{"formula": "FeReB₂", "sg": "Amm2, no. 38", "xc": "HSE", "remark": "doubtful", "energy of formation [eV/atom]": -0.18}
{"formula": "Fe₃Mg₂GeSi₂N₈", "sg": "P-4, no. 81", "xc": "r²SCAN", "energy of formation [eV/atom]": -0.68}
{"formula": "Mn₂H₂I₇", "sg": "P1, no. 1", "xc": "r2SCAN+U+rVV10", "energy of formation [eV/atom]": -0.39}
{"formula": "MoSi2-type ZnTi₂", "xc": "r²SCAN", "energy of formation [eV/atom]": -0.19}
{"formula": "Os₃TiZrSc", "sg": "P6₃mc, no. 186", "xc": "r²SCAN", "energy of formation [eV/atom]": -0.51}
{"formula": "SnNi₂P", "sg": "Pnma, no. 62", "xc": "r²SCAN", "energy of formation [eV/atom]": -0.40}
{"formula": "AlB2-type lutetium diboride", "xc": "BEEF-vdW", "energy of formation [eV/atom]": -0.67}
{"formula": "ordered Mg₀.₂₅Hg₀.₂₅Zn₀.₅S", "sg": "Cm, no. 8", "xc": "SevenNet-l3i5 (machine-learned potential)", "energy of formation [eV/atom]": -0.77}
{"formula": "InTa₀.₅Nb₀.₅O₄", "sg": "P2/c, no. 13", "case": "disordered solid solution", "xc": "r²SCAN", "energy of formation [eV/atom]": -2.57}
{"formula": "hexagonal zinc monosulfide", "observed": "ZnS (phase not stated): formation enthalpy -206 kJ/mol (298 K)", "xc": "r²SCAN", "energy of formation [eV/atom]": -0.98}
{"formula": "Mn₄MgO₈", "sg": "Pc, no. 7", "xc": "r2SCAN+U", "energy of formation [eV/atom]": -2.06}
{"formula": "InBaKF₆", "sg": "P-31c, no. 163", "xc": "r²SCAN", "energy of formation [eV/atom]": -3.29}
{"formula": "AgZr2Au3", "sg": "P4/mmm", "xc": "r2SCAN-L", "energy of formation [eV/atom]": -0.35}
{"formula": "Ga₂YSi₂", "sg": "P-3m1, no. 164", "xc": "AM05", "energy of formation [eV/atom]": -0.36}
{"formula": "MoMg₃N₄", "sg": "C2/m, no. 12", "xc": "r²SCAN", "energy of formation [eV/atom]": -0.97}
{"formula": "C₁₅H₁₄O₅", "sg": "P2₁, no. 4", "xc": "r2SCAN+rVV10", "energy of formation [eV/atom]": -0.24}
{"formula": "Pt₅NbTa₃", "sg": "Imm2, no. 44", "xc": "GGA-PBEsol", "energy of formation [eV/atom]": -0.52}
{"formula": "V₆CO₂", "sg": "P-31m, no. 162", "xc": "GGA-PBEsol", "energy of formation [eV/atom]": -1.11}
{"formula": "ScCsP₂Se₃S₄", "sg": "C2, no. 5", "xc": "r2SCAN+rVV10", "energy of formation [eV/atom]": -0.92}
{"formula": "VCo3P3", "sg": "Pbam", "case": "no spin", "xc": "r2SCAN+rVV10", "energy of formation [eV/atom]": -0.54}
{"formula": "Cu₅Lu", "sg": "F-43m, no. 216", "observed": "formation enthalpy -112.8 kJ/mol (powder, direct synthesis calorimetry)", "xc": "PET-MAD-S 1.6 (machine-learned potential)", "energy of formation [eV/atom]": -0.18}
{"formula": "C₂₀F₁₈N₄", "sg": "P-1, no. 2", "xc": "PET-MAD-S 1.6+D3(BJ) (machine-learned potential)", "energy of formation [eV/atom]": -0.84}
{"formula": "Ti₂N₂O", "sg": "I4/mmm, no. 139", "xc": "r²SCAN", "energy of formation [eV/atom]": -2.18}
{"formula": "HfBa₂Se₂S₂", "sg": "I4/mmm, no. 139", "xc": "r2SCAN+rVV10", "energy of formation [eV/atom]": -2.22}